| Element | First ionization energy (eV) |
|---|---|
| xenon (Xe) | 12.13 |
| gold (Au) | 9.23 |
| krypton (Kr) | 14.00 |
| strontium (Sr) | 5.69 |